Calculated properties

MoTaW2 [P4/mmm] / DFT-PBEsol / C13: 183.1 GPa / C33: 489.8 GPa / C44: 114.0 GPa / VRH Poisson's ratio: 0.306 / aggregate compressional wave velocity V_P: 5.215 km s⁻¹ / transverse elastic wave velocity in the polycrystal: 2.757 km s⁻¹
SiSe₂ [P3₂21] / DFT-PBEsol / C13: 9.34 GPa / C33: 96.84 GPa / C44: 19.34 GPa / VRH Poisson's ratio: 0.323 / aggregate compressional wave velocity V_P: 3.212 km s⁻¹ / transverse elastic wave velocity in the polycrystal: 1.644 km s⁻¹
AgBiTe₂ [R3̄m] / DFT-PBEsol / C13: 49.09 GPa / C33: 75.23 GPa / C44: 26.48 GPa / VRH Poisson's ratio: 0.344 / aggregate compressional wave velocity V_P: 3.198 km s⁻¹ / transverse elastic wave velocity in the polycrystal: 1.560 km s⁻¹
ZrMoSi₂ [R3̄m] / DFT-PBEsol / C13: 136.1 GPa / C33: 169.1 GPa / C44: 103.6 GPa / ħω_p (directional average): 3.842 eV / in-plane Drude plasma frequency: 4.364 eV / free-carrier plasma energy in the c direction: 2.489 eV
w-BN [P6₃mc], at 5 GPa / DFT-PBEsol / C13: 69.72 GPa / C33: 1087 GPa / C44: 338.4 GPa / VRH Poisson's ratio: 0.129 / aggregate compressional wave velocity V_P: 16.22 km s⁻¹ / transverse elastic wave velocity in the polycrystal: 10.59 km s⁻¹ [experiment: BN (cubic, F-43m) at ambient pressure: Poisson's ratio 0.12; BN (wurtzite, P63mc) at ambient pressure: longitudinal speed of sound 16000 m/s, or 16 km/s (orientational average, inelastic X-ray scattering), transverse speed of sound 11450 m/s, or 11.45 km/s (orientational average, inelastic X-ray scattering)]
YGa2 [P6/mmm] / DFT-PBEsol / C13: 45.71 GPa / C33: 97.78 GPa / C44: 62.70 GPa / VRH Poisson's ratio: 0.208 / aggregate compressional wave velocity V_P: 5.056 km s⁻¹ / transverse elastic wave velocity in the polycrystal: 3.071 km s⁻¹
NiRu [P4/mmm] / DFT-PBEsol / C13: 227.3 GPa / C33: 372.4 GPa / C44: 195.5 GPa / VRH Poisson's ratio: 0.300 / aggregate compressional wave velocity V_P: 6.462 km s⁻¹ / transverse elastic wave velocity in the polycrystal: 3.457 km s⁻¹
TiAgPt₂ [P6̄m2] / DFT-r2SCAN / C13: 122.7 GPa / C33: 253.7 GPa / C44: 32.65 GPa / VRH Poisson's ratio: 0.374 / aggregate compressional wave velocity V_P: 3.977 km s⁻¹ / transverse elastic wave velocity in the polycrystal: 1.784 km s⁻¹
Tl [P6₃/mmc] / DFT-PBEsol / C13: 30.63 GPa / C33: 62.62 GPa / C44: 9.79 GPa / VRH Poisson's ratio: 0.419 [experiment: C13 29.9 GPa (hexagonal, single crystal, 298 K), C33 54.9 GPa (α-Tl, hcp), C44 7.26 GPa (single crystal, 300 K, ultrasonic pulse-echo), Poisson's ratio 0.45 (α-Tl, hcp)]
MoCoCu2 [P4mm] / DFT-PBEsol / C13: 175.6 GPa / C33: 248.3 GPa / C44: 134.4 GPa / ħω_p (directional average): 4.986 eV / in-plane Drude plasma frequency: 5.572 eV / free-carrier plasma energy in the c direction: 3.532 eV
InAlP₂ [P3m1], -1.5% biaxial strain in the (0001) plane / DFT-PBEsol / C13: 46.23 GPa / C33: 164.2 GPa / C44: 29.35 GPa / energy relative to the unstrained structure: 5.392 meV atom⁻¹ / mean in-plane stress (negative in compression): -2.512 GPa / VRH Poisson's ratio: 0.305
VTaCN [P6̄m2] / DFT-PBEsol / C13: 108.7 GPa / C33: 671.0 GPa / C44: 126.0 GPa / VRH Poisson's ratio: 0.332 / aggregate compressional wave velocity V_P: 6.642 km s⁻¹ / transverse elastic wave velocity in the polycrystal: 3.332 km s⁻¹
γ''-NbNi3 [I4/mmm] / DFT-PBEsol / C13: 178.2 GPa / C33: 339.9 GPa / C44: 126.8 GPa / VRH Poisson's ratio: 0.313 / aggregate compressional wave velocity V_P: 6.250 km s⁻¹ / transverse elastic wave velocity in the polycrystal: 3.264 km s⁻¹
NaPb [P4/mmm] / DFT-PBEsol / C13: 19.66 GPa / C33: 37.17 GPa / C44: 15.97 GPa / VRH Poisson's ratio: 0.267 / aggregate compressional wave velocity V_P: 2.612 km s⁻¹ / transverse elastic wave velocity in the polycrystal: 1.472 km s⁻¹
Ag₂CuAl [P3m1] / DFT-PBEsol / C13: 85.87 GPa / C33: 209.3 GPa / C44: 37.67 GPa / ħω_p (directional average): 7.157 eV / in-plane Drude plasma frequency: 7.252 eV / free-carrier plasma energy in the c direction: 6.964 eV
wurtzite AlSb / DFT-PBEsol / C13: 27.30 GPa / C33: 110.0 GPa / C44: 22.56 GPa / VRH Poisson's ratio: 0.278 / empirically estimated Vickers hardness: 4.231 GPa / aggregate compressional wave velocity V_P: 4.653 km s⁻¹ [experiment: AlSb (F-43m): Knoop hardness 4 GPa, longitudinal speed of sound 4.85 km/s (298 K); AlSb (zincblende, F-43m): Poisson's ratio 0.33]